orthorhombic AlZnON [Pna2_1, no. 33] was studied in DFT-r2SCAN, where its formation energy per atom equals -1.70 eV/atom.

tetragonal Pd12FeSc3 [P4/mmm, no. 123] was studied in DFT-r2SCAN, where its formation energy per atom equals -0.68 eV/atom.

Within HSEsol, C14 Al2Zr is found to have a formation energy per atom of -0.62 eV/atom. As measured, it has a formation enthalpy of -168.9 kJ/mol (C14 Laves, MgZn2 type (hP12), 298 K, solution calorimetry in liquid Al).

Within SCAN+rVV10, V3MoSe2Te6 [P3m1] is found to have a formation energy per atom of -0.43 eV/atom.

Within rVV10, orthorhombic GaSm4SbS9 [Aea2, no. 41] is found to have a formation energy per atom of -1.63 eV/atom.

Within TM, cubic In4Rh3Ir [Im-3m, no. 229] is found to have a formation energy per atom of -0.43 eV/atom.

Within mBEEF, In2GeBi2 [C2/m] (remark: doubtful: it includes the strain energy of another functional's geometry) is found to have a formation energy per atom of 0.17 eV/atom.

Within DFT-HSE06, orthorhombic AlOCl [Pmmn, no. 59] is found to have a formation energy per atom of -2.49 eV/atom. In the lab, it shows a formation enthalpy of -794.8 kJ/mol (powder, 298 K, solution calorimetry).

Within optB86b-vdW, Tl2Ga2SSe3 [R3m] (remark: doubtful: it includes the strain energy of another functional's geometry) is found to have a formation energy per atom of -0.32 eV/atom.

AuGa [Pnma] was studied in DFT-PBEsol, where its formation energy per atom equals -0.25 eV/atom.

Within DFT-r2SCAN, monoclinic AuBaH2 [P2_1/c, no. 14] is found to have a formation energy per atom of -0.54 eV/atom.

Within WC, ZnO [I4/m] (remark: doubtful: it includes the strain energy of another functional's geometry) is found to have a formation energy per atom of -1.36 eV/atom. Experiment gives ZnO (hexagonal, P63mc) a formation enthalpy of -348 kJ/mol (293 K).

YSc3C2 [R-3m] was studied in DFT-PBEsol, where its formation energy per atom equals -0.44 eV/atom.

triclinic VNb12Bi3O36 [P1, no. 1] was studied in DFT-r2SCAN, where its formation energy per atom equals -2.65 eV/atom.

monoclinic Ga2PtCaO5 [P2_1/m, no. 11] was studied in DFT-r2SCAN, where its formation energy per atom equals -1.89 eV/atom.

cubic MnMo2Fe [F-43m, no. 216] was studied in DFT-HSE06 (remark: doubtful), where its formation energy per atom equals 0.39 eV/atom.

Within r2SCAN+U, monoclinic Ni11NbO20B4 [Pm, no. 6] is found to have a formation energy per atom of -1.75 eV/atom.

Within SevenNet-l3i5 (machine-learned potential), AuGaSe2 [P-4m2] is found to have a formation energy per atom of -0.28 eV/atom.

tetragonal AlGa2Ni5 [I4/mmm, no. 139] was studied in DFT-r2SCAN, where its formation energy per atom equals -0.37 eV/atom.

Within r2SCAN+D3(BJ), AuCuIn2Te4 [I-4] is found to have a formation energy per atom of -0.29 eV/atom.

tetragonal SnAuPt4Y5Sb4 [I-4, no. 82] was studied in DFT-r2SCAN, where its formation energy per atom equals -1.27 eV/atom.

cubic Cd3Zr [Pm-3m, no. 221] was studied in DFT-r2SCAN, where its formation energy per atom equals -0.14 eV/atom.

Within DFT-r2SCAN, cubic Co6Nb2B [Fm-3m, no. 225] is found to have a formation energy per atom of -0.10 eV/atom.

Mg2Au3Al [Cmmm] was studied in DFT-r2SCAN, where its formation energy per atom equals -0.53 eV/atom.

Within DFT (LDA), Sc2GeTe4 [C2/m] is found to have a formation energy per atom of -0.88 eV/atom.

Within r2SCAN+rVV10, monoclinic Sn3Hg2S8 [C2/m, no. 12] is found to have a formation energy per atom of -0.41 eV/atom.

trigonal Al35ScN36 [P3m1, no. 156] was studied in DFT-r2SCAN, where its formation energy per atom equals -1.63 eV/atom.

Within DFT-r2SCAN, cubic PdSi26C27 [F-43m, no. 216] is found to have a formation energy per atom of -0.20 eV/atom.

hexagonal SrTe2 [P6_3/mmc, no. 194] was studied in HSE06+D3, where its formation energy per atom equals -1.03 eV/atom.

Within DFT-r2SCAN, Mg12Ag6Al [R-3] is found to have a formation energy per atom of -0.08 eV/atom.

Sr4PbCl10 [I4/m] was studied in r2SCAN+rVV10, where its formation energy per atom equals -2.62 eV/atom.

cubic TcK2Br6 [Fm-3m, no. 225] was studied in r2SCAN+rVV10, where its formation energy per atom equals -1.27 eV/atom.